Compound  Space group  Case  Functional  Remark  Result  lab value
diamond cubic elemental silicon  Fd3̄m  B_Si–In_Si center  HSE  -  binding energy (positive if they attract) (Fermi level at the valence band's top) 0.47 eV; binding energy (positive if they attract) (Fermi level at mid-gap) -0.19 eV; binding energy (positive if they attract) (Fermi level at the conduction band's bottom) -0.22 eV; binding energy (positive if they attract) (between neutral defects) 0.47 eV  -
TiFeGe₂  P4/nmm  -  r2SCAN with spin–orbit coupling  -  orbital moments (spins along c, Ti) 0.000 μB  -
YNiSi₃  I4mm  -  r²SCAN  -  volume 15.7 Å³/atom  YNiSi3 (Amm2): volume = 16.59 Å³/atom (diffraction)
C₄H₇N₃O₂S  P2/c  -  r2SCAN+rVV10  -  energy above hull 61 meV/atom; cohesive energy 4.59 eV/atom; density 1.71 g/cm³  -
Ru₃ZnGaAl  P4mm  -  r²SCAN  -  magnetic moment 0.00 μB/atom  -
trigonal Te(101̄0) with a monoclinic Y₂SiO₅(101̄) overlayer  -  -  r2SCAN+rVV10  -  work of separation 0.28 J/m²; shortest distance across 2.71 Å; interface dipole 0.66 eV  -
Im-3 IrP3(100) on P4/nmm SrTiN2(001)  -  -  r2SCAN+rVV10 with HSE06 band edges  -  valence offset (film less substrate) 1.02 eV; conduction offset (film less substrate) -0.20 eV  -
ordered In₀.₇₅Ga₀.₂₅P₀.₅Sb₀.₅  Pm  neutral point defect V_Sb (next to 1 Ga and 3 In), 32 atoms per supercell, pure elements as reference  mBEEF  doubtful: it includes the strain energy of another functional's geometry  formation energy 1.13 eV  -
Pd₉AuSn₂  P4/mmm  -  r²SCAN  -  calculated band gap 0.00 eV  -
cubic Dy₂O₃(110) with a hexagonal Hf₅Si₃(101̄0) overlayer  -  -  r2SCAN+rVV10  -  shortest distance across 2.07 Å; interface dipole 2.91 eV  -
nickel monoselenide (NiSe)  R3̄m  -  r2SCAN+rVV10  -  colour CIELAB (L*) 84; colour CIELAB (a*) -3; colour CIELAB (b*) 12; colour CIELAB (C*) 13  -
manganous oxide (MnO)  Cmc2₁  -3% (001) biaxial strain, out-of-plane dimension fixed  vdW-DF-cx  -  largest spin moment on one atom 4.076 μB  unstrained MnO (Fm-3m): ordered moment = 5 μB (for Mn, neutron diffraction)
Mn2SeTe  P3m1  -  optB88-vdW  not the ground state  magnetic moment 2.46 μB/atom  -
TaNbIrPd  Pmmm  -  r²SCAN  -  electrons per atom (filled shells, Ta 5d) 3.9; band centre from the Fermi level (filled shells, Ta 5d) -2.57 eV; electrons per atom (filled shells, Nb 4d) 4.2; band centre from the Fermi level (filled shells, Nb 4d) -2.52 eV; electrons per atom (filled shells, Ir 5d) 7.9; band centre from the Fermi level (filled shells, Ir 5d) -3.25 eV  -
Lu₅Ga₃O  I4/mcm  -  r²SCAN  -  plasmonic quality −ε1/ε2 at 633 nm 0.37; sunlight absorbed by an opaque piece 42 %; daylight through a 10 nm film 29 %; width of hyperbolic range 0.00 eV; mean interband ε2 from 800 to 2500 nm 37  -
ordered FeAs₀.₅P₁.₅  Pm  -  r²SCAN  -  energy above hull 29 meV/atom; cohesive energy 4.06 eV/atom; density 5.87 g/cm³  -